Within r²SCAN+rVV10, TaIBr$_3$ in Immm is found to have an electric field gradient V$_{zz}$ at Ta of 7.44 ×10²¹ V/m², an electric field gradient asymmetry η at the tantalum nucleus of 0.88, an unsigned quadrupole coupling constant (QCC) of Ta of 570 MHz, a highest nuclear quadrupole resonance frequency of tantalum of 112 MHz, an electric field gradient V$_{zz}$ at I of -42.9 ×10²¹ V/m² and an electric field gradient asymmetry η at the iodine nucleus of 0.40.
Within r²SCAN+SOC, C15H17IO3 in P-1 is found to have a spin splitting ΔE$_{VB}$ of 0.00 meV, a valence-band linear Rashba/Dresselhaus spin-splitting coefficient of 0.00 eV Å, a magnitude of the conduction-band spin splitting of 0.00 meV and a spin-splitting coefficient α for conduction electrons of 0.00 eV Å.
ScTe$_2$ in Immm (+1.5% strain along the [010] axis, no transverse cell relaxation) was studied in DFT (r2SCAN), where its D(E) averaged from about 0.2 eV below to about 0.2 eV above E$_F$ equals 0.313 states/eV per atom and its longitudinal stress in uniaxial tension (+) or compression (−) equals 1.628 GPa.
Hf on Zr's site next to Hf on Zr's site in monoclinic ZrO2 in P21/c was studied in PBE0, where its E$_b$ ((Hf$_{\mathrm{Zr}}$–Hf$_{\mathrm{Zr}}$)$^{0}$ formed from Hf$_{\mathrm{Zr}}^{0}$ + Hf$_{\mathrm{Zr}}^{0}$, positive means attraction) equals 0.00 eV.
Within DFT (LDA), hafnium silicate (HfSiO$_4$) in F$\bar{4}$3m is found to have an atomic volume of 22.8 Å^3/atom. As measured, HfSiO4 (I41/amd) has a volume of 10.73 Å³/atom (diffraction).
Within r²SCAN+rVV10, Rb$_2$PaNp$_2$S$_6$ in C2/m is found to have an average volume of rubidium atoms by Bader partitioning of 28.9 Å³, an average volume of protactinium atoms by Bader partitioning of 20.5 Å³, an average volume of neptunium atoms by Bader partitioning of 21.3 Å³ and an average volume of sulfur atoms by Bader partitioning of 33.7 Å³.
EuMnOTe2 in C2/m was studied in DFT (r2SCAN), where its electric field gradient V$_{zz}$ at O equals 4.63 ×10²¹ V/m², its electric field gradient asymmetry η at the oxygen nucleus equals 0.03, its unsigned quadrupole coupling constant (QCC) of O equals 2.87 MHz and its highest nuclear quadrupole resonance frequency of oxygen equals 0.859 MHz.
Within r²SCAN+SOC, VPd14Ga in P4/mmm is found to have a V orbital moment for magnetization along the c axis of 0.004 μ_B.
Li$_2$Ti$_2$RhIrGa$_2$ in P$\bar{4}$m2 was studied in DFT (r2SCAN), where its titanium 3d density of states at the Fermi energy per eV per titanium atom equals 1.28, its rhodium 4d density of states at the Fermi energy per eV per rhodium atom equals 0.41, its iridium 5d density of states at the Fermi energy per eV per iridium atom equals 0.44, its gallium 4s density of states at the Fermi energy per eV per gallium atom equals 0.015 and its gallium 4p density of states at the Fermi energy per eV per gallium atom equals 0.70.
Cs$_3$LaTe$_2$O$_9$ in P6$_3$/mmc was studied in DFT (r2SCAN), where its average Bader charge of Cs equals 0.86 e, its average Bader charge of La equals 2.25 e, its average Bader charge of Te equals 3.32 e and its average Bader charge of O equals -1.27 e.
Within DFT (r2SCAN), YRhBi in P$\bar{6}$2m is found to have a reflectance at 450 nm of 48 %, a reflectance at 550 nm of 43 %, a reflectance at 633 nm of 44 % and a reflectance at 650 nm of 45 %.
Ba4Pt2Br in R-3m was studied in r²SCAN+rVV10, where its real part of the relative permittivity at 633 nm equals -0.80 and its imaginary dielectric function ε$_2$(633 nm) equals 3.5.
CrCo5Al6 in Cmmm was studied in DFT (r2SCAN), where its stiffness coefficient c$_{44}$ equals 147 GPa, its stiffness coefficient c$_{55}$ equals 149 GPa and its stiffness coefficient c$_{66}$ equals 78.9 GPa.
Within DFT (r2SCAN), Sr2ScO3 in Immm is found to have a shear modulus G of 74 GPa and a Young's modulus of 182 GPa.
ordered TiMo$_{0.5}$W$_{0.5}$Ag$_3$Al$_3$ in Fmmm was studied in DFT-PBEsol, where its mean interatomic distance between tungsten and its 12 nearest neighbouring atoms equals 2.801 Å.
Within DFT (r2SCAN), Mg$_2$PtZn$_6$ in P$\bar{3}$m1 is found to have a formation enthalpy of -0.25 eV per atom.
Within DFT (r2SCAN), Mg$_5$Au$_4$Zn$_4$ in I4/m is found to have a real part of the relative permittivity at 633 nm of -23 and an imaginary dielectric function ε$_2$(633 nm) of 19.
VTa$_4$HfC$_6$ in P$\bar{3}$m1 was studied in PET-OMAD-S (machine-learned potential), where its lowest q = 0 optical phonon frequency ν$_{opt}$ (minus sign if imaginary) equals 71.93 cm^-1.
Within DFT (r2SCAN), Zr$_2$Zn$_3$Ga$_3$ in Pmmm is found to have a shear modulus G of 78.5 GPa, a Young's modulus of 191 GPa, a Poisson ratio (ν) of 0.22, a mass density of 7.43 g/cc, a K of 113 GPa and a universal anisotropy of 0.01.
Within DFT (r2SCAN), Ba$_2$Au$_7$Al$_{12}$ in P$\bar{6}$ is found to have a density of states at the Fermi energy of 0.32 per eV per atom.
Cu$_2$ZnTe$_3$ in Cc was studied in r²SCAN+rVV10, where its density of states at the Fermi energy equals 0.62 per eV per atom.
HoHP$_4$O$_{12}$ in P2$_1$/c was studied in DFT (r2SCAN), where its bulk modulus K equals 39 GPa.
A randomly mixed alloy of Mo$_{2.5}$Ta$_{2.5}$Si$_3$ in I4/mcm was studied in DFT (r2SCAN), where its formation enthalpy equals -0.52 eV per atom.
Zr$_3$TaSi$_4$ in Pm was studied in r²SCAN+SOC, where its atomic volume equals 16.9 Å^3/atom.